## zinc-blende BePo
r²SCAN, quasi-harmonic to first order, at constant pressure, with the electrons' part, if any results
Cp(300 K) from r2SCAN: 43.2 J/(mol K)

## beta-MnSe
r²SCAN, quasi-harmonic to first order, at constant pressure, with the electrons' part, if any results
Cp(300 K) from r2SCAN: 47.4 J/(mol K)
lab value: MnSe (Fm-3m): heat capacity 51 J/(mol K) (298.15 K, evaluated compilation)

## Li3YBi2 (space group P-3m1)
r²SCAN+rVV10, quasi-harmonic to first order, at constant pressure, with the electrons' part, if any results
Cp(300 K) from r2SCAN: 141.0 J/(mol K)

## rutile GeO2 (space group P42/mnm)
r²SCAN, quasi-harmonic to first order, at constant pressure, with the electrons' part, if any results
Cp(300 K) from r2SCAN: 51.3 J/(mol K)
lab value: heat capacity 50.166 J/(mol K) (tetragonal, 298 K)

## cubic Sc3GaC (space group Pm-3m)
r²SCAN, quasi-harmonic to first order, at constant pressure, with the electrons' part, if any results
Cp(300 K) from r2SCAN: 108.5 J/(mol K)

## CaPdBi (space group Pnma)
r²SCAN, quasi-harmonic to first order, at constant pressure, with the electrons' part, if any results
Cp(300 K) from r2SCAN: 75.9 J/(mol K)

## Sc5Co4Ag (space group P4/mmm)
r²SCAN, quasi-harmonic to first order, at constant pressure, with the electrons' part, if any results
Cp(300 K) from r2SCAN: 239 J/(mol K)

## monoclinic AlWO4 (space group C2/m)
r²SCAN, quasi-harmonic to first order, at constant pressure, with the electrons' part, if any results
Cp(300 K) from r2SCAN: 103.2 J/(mol K)

## cubic GaCr4Te8 (space group F-43m)
r²SCAN, quasi-harmonic to first order, at constant pressure, with the electrons' part, if any results
Cp(300 K) from r2SCAN: 317 J/(mol K)

## rhombohedral AuScO2 (space group R-3m)
r²SCAN, quasi-harmonic to first order, at constant pressure, with the electrons' part, if any results
Cp(300 K) from r2SCAN: 80.8 J/(mol K)

## MgZn2BeO4 (space group I-42m)
r²SCAN, quasi-harmonic to first order, at constant pressure, with the electrons' part, if any results
Cp(300 K) from r2SCAN: 144.8 J/(mol K)

## trigonal RuRh3Be16Al4 (space group P3m1)
r²SCAN, quasi-harmonic to first order, at constant pressure, with the electrons' part, if any results
Cp(300 K) from r2SCAN: 422 J/(mol K)

## monoclinic KNb3O8 (space group P21/c)
r²SCAN, quasi-harmonic to first order, at constant pressure, with the electrons' part, if any results
Cp(300 K) from r2SCAN: 229 J/(mol K)

## monoclinic BiRuSe (space group P21/c)
r²SCAN+rVV10, quasi-harmonic to first order, at constant pressure, with the electrons' part, if any results
Cp(300 K) from r2SCAN: 71.1 J/(mol K)

## chalcopyrite CdSnP2 (space group I-42d)
r²SCAN, quasi-harmonic to first order, at constant pressure, with the electrons' part, if any results
Cp(300 K) from r2SCAN: 91.2 J/(mol K)

## monoclinic Sc2GeO5 (space group C2/c)
r²SCAN, quasi-harmonic to first order, at constant pressure, with the electrons' part, if any results
Cp(300 K) from r2SCAN: 147.2 J/(mol K)

## monoclinic Tl7Bi5 (space group Cm)
r²SCAN+rVV10, quasi-harmonic to first order, at constant pressure, with the electrons' part, if any results
Cp(300 K) from r2SCAN: 311 J/(mol K)

## rhombohedral MgZnSn2O6 (space group R3)
r²SCAN, quasi-harmonic to first order, at constant pressure, with the electrons' part, if any results
Cp(300 K) from r2SCAN: 193 J/(mol K)

## monoclinic Hf2Cr2C3 (space group C2/m)
r²SCAN, quasi-harmonic to first order, at constant pressure, with the electrons' part, if any results
Cp(300 K) from r2SCAN: 133.0 J/(mol K)

## hexagonal FeB2 (space group P6/mmm)
r²SCAN, quasi-harmonic to first order, at constant pressure, with the electrons' part, if any results
Cp(300 K) from r2SCAN: 50.1 J/(mol K)

## monoclinic CuSn2As3 (space group Cc)
r²SCAN, quasi-harmonic to first order, at constant pressure, with the electrons' part, if any results
Cp(300 K) from r2SCAN: 143.4 J/(mol K)

## rock-salt TiC (space group Fm-3m)
r²SCAN, quasi-harmonic to first order, at constant pressure, with the electrons' part, if any results
Cp(300 K) from r2SCAN: 34.6 J/(mol K)
lab value: heat capacity 33.8 J/(mol K) (NaCl type)

## monoclinic Y5Mo2O12 (space group C2/m)
r²SCAN, quasi-harmonic to first order, at constant pressure, with the electrons' part, if any results
Cp(300 K) from r2SCAN: 376 J/(mol K)

## orthorhombic YWB4 (space group Pbam)
r²SCAN, quasi-harmonic to first order, at constant pressure, with the electrons' part, if any results
Cp(300 K) from r2SCAN: 99.0 J/(mol K)

## fcc Th
r²SCAN, quasi-harmonic to first order, at constant pressure, with the electrons' part, if any results
Cp(300 K) from r2SCAN: 25.9 J/(mol K)
lab value: heat capacity 27.2 J/(mol K) (273 to 373 K, mean over range)

## rhombohedral Rb8Sr6Lu6SnTe7O42 (space group R-3)
r²SCAN, quasi-harmonic to first order, at constant pressure, with the electrons' part, if any results
Cp(300 K) from r2SCAN: 1428 J/(mol K)

## hexagonal Hf2Se (space group P63/mmc)
r²SCAN, quasi-harmonic to first order, at constant pressure, with the electrons' part, if any results
Cp(300 K) from r2SCAN: 73.2 J/(mol K)

## monoclinic Bi4As3Se (space group Pm)
r²SCAN+rVV10, quasi-harmonic to first order, at constant pressure, with the electrons' part, if any results
Cp(300 K) from r2SCAN: 202.4 J/(mol K)

## Mn3TiN4 (space group P4/mmm)
r²SCAN, quasi-harmonic to first order, at constant pressure, with the electrons' part, if any results
Cp(300 K) from r2SCAN: 166.4 J/(mol K)

## BiSc3Te2 (space group Immm)
r²SCAN, quasi-harmonic to first order, at constant pressure, with the electrons' part, if any results
Cp(300 K) from r2SCAN: 150.6 J/(mol K)

## trigonal Te (space group P3121)
r²SCAN+rVV10, quasi-harmonic to first order, at constant pressure, with the electrons' part, if any results
Cp(300 K) from r2SCAN: 24.9 J/(mol K)
lab value: heat capacity 25.07 J/(mol K) (300 K)

## orthorhombic FeCoB2 (space group Pmc21)
r²SCAN, quasi-harmonic to first order, at constant pressure, with the electrons' part, if any results
Cp(300 K) from r2SCAN: 74.8 J/(mol K)